1. Bi$_{3}$Te$_{6}$Y in P2$_{1}$/m, No. 11: r2SCAN+rVV10 average volume per atom 34.5 A^3/atom
2. PbFCl-type BrCeO: MACE-MPA-0 (machine-learned potential) average volume per atom 20.8 A^3/atom
3. Li2MgCrF6 in P1: r2SCAN+U average volume per atom 10.6 A^3/atom
4. Co2Al2Si in P-3m1, -2% uniaxial strain along [0001]: r2SCAN+rVV10 average volume per atom 12.4 A^3/atom
5. CaC2S2O6F6 in R-3: r2SCAN+rVV10 average volume per atom 14.5 A^3/atom
6. Ba$_{2}$CdGe$_{2}$O$_{7}$ in P$\bar{4}$2$_{1}$m, No. 113: r²SCAN average volume per atom 17.3 A^3/atom
7. AsCs$_{3}$ in P6$_{3}$cm, No. 185: r2SCAN+rVV10 average volume per atom 45.4 A^3/atom [lab value: volume = 46.77 Å³/atom (293 K, diffraction)]
8. tetragonal BaTiO3 in P4mm: AM05 average volume per atom 12.8 A^3/atom [lab value: volume = 12.86 Å³/atom (diffraction)]